Computed values

With r²SCAN, we obtain for Mg2ZrFeRh4 (P4/mmm) an elastic constant C11 of 275 GPa, an elastic constant C12 of 105 GPa, an elastic constant C13 of 118 GPa, an elastic constant C33 of 268 GPa, an elastic constant C44 of 87.5 GPa and an elastic constant C66 of 77.7 GPa.

With r²SCAN+rVV10, we obtain for ScTe5 (Cmcm) (remark: metallic, and in good metals electrons carry most of the heat) a B/G ratio of 1.98, a speed of sound (longitudinal) of 2.65 km/s, a S-wave velocity V_S of 1.46 km/s, an average sound speed v_avg of 1.62 km/s, a Debye temp. of 150 K and a κ_L,min of 0.30 W m⁻¹ K⁻¹.

With r²SCAN, we obtain for Pd2PtZn (P4/mmm) an unscreened Drude plasma energy of 6.26 eV, a minimum Drude plasma frequency over polarization directions of 5.14 eV, a plasmonic FOM (−Re ε/Im ε) at 633 nm of 0.53, a solar absorptance of an opaque sample of 32 %, a luminous transmittance of a 10 nm thick film of 27 % and a spectral extent of optical hyperbolicity of 0.00 eV.

With r²SCAN, we obtain for KClF6 (R-3) a m* of holes parallel to the (001) plane of 9.4 m0 and a hole effective mass along the c axis of 4.1 m0.

Calculations on LaIrAs(101) surface (I41md) (La-terminated, with As beneath) with r²SCAN yield a work function φ of 2.7 eV.

With r²SCAN, we obtain for Na2Cu2Si4O11 (P-1) (T/K = 600) a median speed of heat-carrying phonons along the highest-κ direction of 2.3 km/s and a median τ of heat-carrying phonons along the κ_max direction of 0.63 ps.

Calculations on hexagonal Ru(10-10)/orthorhombic Bi2TeO5(100) with r²SCAN+rVV10 (remark: this method failed a lab check: work of separation) yield a work of separation (WoS) of 1.34 J/m².

Calculations on Ag6Zn5Ga (Cmmm) with r²SCAN yield a bulk modulus K of 105 GPa.

With r²SCAN + spin-orbit coupling, we obtain for Ba3NF3 (P21/m) (remark: The undoped crystal's own electrons and holes change the coefficient by 10 μV/K or more up to 10¹⁸ per cm³ at 900 K, and the second set's often at heavier doping and lower temperature too. Those values hang on the gap, and on giving electrons and holes the same relaxation time. r2SCAN usually makes a gap too narrow. HSE06 gives these bands a gap of 2.27 eV) an electrical conductivity per relaxation time σ/τ of the undoped material in its most conductive direction at 900 K of 0.0017 ×10¹⁸ per Ω m s, an undoped electrical conductivity over relaxation time along the second principal axis at 900 K of 0.0017 ×10¹⁸ per Ω m s and a relaxation-time-normalized conductivity at 900 K (undoped, third-highest principal value) of 0.00019 ×10¹⁸ per Ω m s.

Measurements on Fe2SiO4 (Pnma) find a = 10.488, b = 6.094, c = 4.822 Å (diffraction, on the paper's own axes). Calculations on Fe2SiO4 (Pnma) with HSEsol yield an a of 10.357 Å, a unit cell dimension b of 6.026 Å and a length of lattice vector c of 4.783 Å.

With r²SCAN, we obtain for Ba4CuAg3 (Pmm2) an interband ε_2 at 0.5 eV of 27, an interband ε_2 at 0.75 eV of 28, an interband ε_2 at 1 eV of 25, an interband ε_2 at 1.25 eV of 22, an interband ε_2 at 1.5 eV of 15 and an interband ε_2 at 2 eV of 8.1.

With r²SCAN, we obtain for Mg3Pt12Al (P4/mmm) an interband ε_2 at 0.5 eV of 58, an interband ε_2 at 0.75 eV of 38, an interband ε_2 at 1 eV of 32, an interband ε_2 at 1.25 eV of 33, an interband ε_2 at 1.5 eV of 31 and an interband ε_2 at 2 eV of 29.